First-principles data

r2SCAN+rVV10 with HSE06 band edges predicts that a Bi monovacancy (V(Bi)) in sodium bismuthide (Na3Bi) in P-3c1 (in the growth that favours it most) (remark: further charges may be stable) has a formation energy with Fermi level in mid gap of -0.19 eV.

DFT-r2SCAN gives HfNiZn in P-62m a wavelength (dip in reflectance) of 740 nm and a reflectance (dip in reflectance) of 45 %.

MACE-MPA-0 (machine-learned potential) gives CdSn3Te4 in Pm-3m a bulk modulus of 38 GPa.

DFT-r2SCAN predicts that La6AmO12 in R-3 has a mean Bader basin volume (La) of 19.0 Å³, a mean Bader basin volume (Am) of 14.3 Å³ and a mean Bader basin volume (O) of 15.5 Å³.

BEEF-vdW predicts that TiNbAgAl5 in P4/mmm has a density of states within about 0.2 eV of the Fermi level of 0.765 states/eV per atom.

DFT-r2SCAN predicts that Ce3Rh3Si2 in Pnma has a states at the Fermi level of 1.07 per eV per atom.

DFT-r2SCAN predicts that Ca2Cu2Zn3 in C2/m has an absorption of a small sphere in water (400 to 700 nm) of 28 μm²/μm³ and an absorption of a small sphere in water (700 to 1350 nm) of 4.1 μm²/μm³.

DFT-r2SCAN predicts that La2HfFe9 in R-3m has a quadrupole coupling size (Hf) of 1683 MHz and a highest NQR line (Hf) of 361 MHz.

r2SCAN+rVV10 with HSE06 band edges predicts that interstitial H in Tl3BSe3 in P21/m (in the growth that favours it most) has a formation energy with Fermi level at valence band top (charge +1) of 0.76 eV and a formation energy with Fermi level at valence band top (charge -1) of 1.45 eV.

DFT-r2SCAN gives Pd3Pt4Sb in I4/mmm an electrons per atom (filled shells, Pd 4d) of 9.3, a band centre from the Fermi level (filled shells, Pd 4d) of -2.72 eV, an electrons per atom (filled shells, Pt 5d) of 9.0, a band centre from the Fermi level (filled shells, Pt 5d) of -3.15 eV, an electrons per atom (filled shells, Sb 5s) of 1.6 and a band centre from the Fermi level (filled shells, Sb 5s) of -10.39 eV.

DFT-HSE06 predicts that zinc-blende BP in F-43m (remark: without LO-TO splitting) has a highest zone-center phonon frequency of 843 cm⁻¹. When it is measured, the highest zone-centre phonon is 794 cm⁻¹ (zinc blende, 300 K, Raman scattering).

DFT-HSE06 predicts that ZnNi2V2O8 in Cmce has a mean distance from Ni to its 6 nearest neighbours of 2.069 Å.